compound, space group, case, theory, heat of formation [eV per atom], expt.
Zr2HfS4Se2, #8, -, rVV10, -1.57, -
AlIn14Sb3As12, #82, -, hybrid DFT (HSE06), -0.33, -
pyrochlore lanthanum hafnate, -, -, r2SCAN0, -3.93, -
Zn3CuNi2, #123, -, DFT (r2SCAN), -0.20, -
AgLaSrSe3, #63, -, r2SCAN+D3(BJ)-ATM, -1.81, -
SnPbGe6Se6Te2, Pm, -, MACE-MPA-0 (machine-learned potential), -0.25, -
lanthanum zirconate, #12, -, DFT (r2SCAN), -3.65, "La2Zr2O7 (Fd-3m): formation enthalpy -4102 kJ/mol, or -3.865 eV/atom (powder, 298 K, high-temperature oxide melt drop solution calorimetry)"
calcium arsenide, #70, nonmagnetic calculation, r2SCAN+rVV10, -1.21, -
Pd2Mg9Ca3, #71, -, DFT (r2SCAN), -0.20, -
IrCo2Cr, #63, -, DFT (r2SCAN), -0.05, -
PdCo5Se8, #216, -, DFT (r2SCAN), -0.33, -
ZrCe2Sr3N6, #12, -, DFT (r2SCAN), -1.45, -
TbRu2Si2, I4/mmm, -, DFT (r2SCAN), -0.98, -
Nb3HfN2, #99, -, DFT (PBEsol), -1.01, -
Rh4NiCa2B4, #69, -, DFT (r2SCAN), -0.64, -
C11H21N2O5P, P21, -, r2SCAN+rVV10, -0.40, -